First-principles data

crystal & space group & method & remark & result & measured \\
\hline
zinc-blende GaP & F-43m & PET-OMAD-S (machine-learned potential) & - & mean linear thermal expansion coefficient at 300 K 4.856 10⁻⁶/K; mean Grüneisen parameter at 300 K 0.632; heat capacity at constant pressure at 300 K 44.02 J/(mol K); entropy at 298.15 K 54.14 J/(mol K) & linear thermal expansion coefficient = 5.3 10⁻⁶/K (zincblende, 300 K), Grüneisen parameter = 0.76 (high-temperature value, thermal expansion), heat capacity = 43.8 J/(mol K) (298 K), standard entropy = 52.3 J/(mol K) (298 K) \\
Ca4SeS3 & No. 221 & PET-OMAD-S (machine-learned potential) & - & mean linear thermal expansion coefficient at 300 K 15.16 10⁻⁶/K; mean Grüneisen parameter at 300 K 1.562; heat capacity at constant pressure at 300 K 190.24 J/(mol K); entropy at 298.15 K 241.20 J/(mol K) & - \\
PtRh3 & No. 221 & PET-OMAD-S (machine-learned potential) & - & mean linear thermal expansion coefficient at 300 K 7.780 10⁻⁶/K; mean Grüneisen parameter at 300 K 2.461; heat capacity at constant pressure at 300 K 96.00 J/(mol K); entropy at 298.15 K 127.52 J/(mol K) & - \\
CaPbSe2 & P4/mmm & PET-OMAD-S (machine-learned potential) & - & mean linear thermal expansion coefficient at 300 K 18.77 10⁻⁶/K; mean Grüneisen parameter at 300 K 1.822; heat capacity at constant pressure at 300 K 100.20 J/(mol K); entropy at 298.15 K 175.28 J/(mol K) & - \\
Ba2SeS & P4/mmm & GGA-PBEsol & - & mean linear thermal expansion coefficient at 300 K 13.99 10⁻⁶/K; mean Grüneisen parameter at 300 K 1.511; heat capacity at constant pressure at 300 K 98.96 J/(mol K); entropy at 298.15 K 170.80 J/(mol K) & - \\
rocksalt rubidium hydride (RbH) & No. 225 & GGA-PBEsol & doubtful & mean linear thermal expansion coefficient at 300 K 37.25 10⁻⁶/K; mean Grüneisen parameter at 300 K 1.124; heat capacity at constant pressure at 300 K 40.58 J/(mol K); entropy at 298.15 K 62.86 J/(mol K) & - \\
zincblende zinc selenide (ZnSe) & - & GGA-PBEsol & - & mean linear thermal expansion coefficient at 300 K 7.405 10⁻⁶/K; mean Grüneisen parameter at 300 K 0.830; heat capacity at constant pressure at 300 K 47.54 J/(mol K); entropy at 298.15 K 72.32 J/(mol K) & linear thermal expansion coefficient = 7 10⁻⁶/K (cubic), Grüneisen parameter = 0.75 (high-temperature value, thermal expansion), heat capacity = 49 J/(mol K) (300 K), standard entropy = 68.1 J/(mol K) (α, 298.15 K, Knudsen effusion) \\
AlSrGeH & No. 156 & PET-OMAD-S (machine-learned potential) & - & mean linear thermal expansion coefficient at 300 K 17.89 10⁻⁶/K; mean Grüneisen parameter at 300 K 1.466; heat capacity at constant pressure at 300 K 77.48 J/(mol K); entropy at 298.15 K 104.44 J/(mol K) & - \\
Al3Ag & Pm-3m & PET-OMAD-S (machine-learned potential) & - & mean linear thermal expansion coefficient at 300 K 18.45 10⁻⁶/K; mean Grüneisen parameter at 300 K 2.110; heat capacity at constant pressure at 300 K 97.16 J/(mol K); entropy at 298.15 K 137.88 J/(mol K) & - \\
NaCl-type sodium hydride (NaH) & - & PET-OMAD-S (machine-learned potential) & doubtful & mean linear thermal expansion coefficient at 300 K 46.66 10⁻⁶/K; mean Grüneisen parameter at 300 K 1.474; heat capacity at constant pressure at 300 K 36.74 J/(mol K); entropy at 298.15 K 39.22 J/(mol K) & linear thermal expansion coefficient = 64 10⁻⁶/K (295 K, quoted from Handbook of Physical Quantities), heat capacity = 36.39 J/(mol K) (298 K), standard entropy = 40 J/(mol K) (cubic, 298 K) \\
Mg2SiGeO6 & R3 & PET-OMAD-S (machine-learned potential) & - & mean linear thermal expansion coefficient at 300 K 7.124 10⁻⁶/K; thermal expansion coefficient across the c axis at 300 K 6.977 10⁻⁶/K; thermal expansion coefficient along the c axis at 300 K 7.419 10⁻⁶/K; mean Grüneisen parameter at 300 K 1.274; heat capacity at constant pressure at 300 K 172.0 J/(mol K); entropy at 298.15 K 127.6 J/(mol K) & - \\
rocksalt barium telluride (BaTe) & - & PET-OMAD-S (machine-learned potential) & - & mean linear thermal expansion coefficient at 300 K 17.64 10⁻⁶/K; mean Grüneisen parameter at 300 K 1.638; heat capacity at constant pressure at 300 K 50.54 J/(mol K); entropy at 298.15 K 101.90 J/(mol K) & standard entropy = 99.6 J/(mol K) (298 K) \\
Pb3Ca & No. 221 & GGA-PBEsol & - & mean linear thermal expansion coefficient at 300 K 20.93 10⁻⁶/K; mean Grüneisen parameter at 300 K 1.908; heat capacity at constant pressure at 300 K 103.00 J/(mol K); entropy at 298.15 K 209.08 J/(mol K) & - \\
zinc-blende BeS & F-43m & PET-OMAD-S (machine-learned potential) & - & mean linear thermal expansion coefficient at 300 K 5.746 10⁻⁶/K; mean Grüneisen parameter at 300 K 0.753; heat capacity at constant pressure at 300 K 36.38 J/(mol K); entropy at 298.15 K 30.68 J/(mol K) & heat capacity = 34 J/(mol K) (298 K), standard entropy = 33.5 J/(mol K) (cubic, 298 K) \\
HfGeS & No. 129 & GGA-PBEsol & - & mean linear thermal expansion coefficient at 300 K 8.975 10⁻⁶/K; mean Grüneisen parameter at 300 K 1.653; heat capacity at constant pressure at 300 K 70.20 J/(mol K); entropy at 298.15 K 88.80 J/(mol K) & - \\
Ti2ZrB6 & No. 166 & GGA-PBEsol & - & mean linear thermal expansion coefficient at 300 K 4.718 10⁻⁶/K; mean Grüneisen parameter at 300 K 1.304; heat capacity at constant pressure at 300 K 136.26 J/(mol K); entropy at 298.15 K 90.99 J/(mol K) & - \\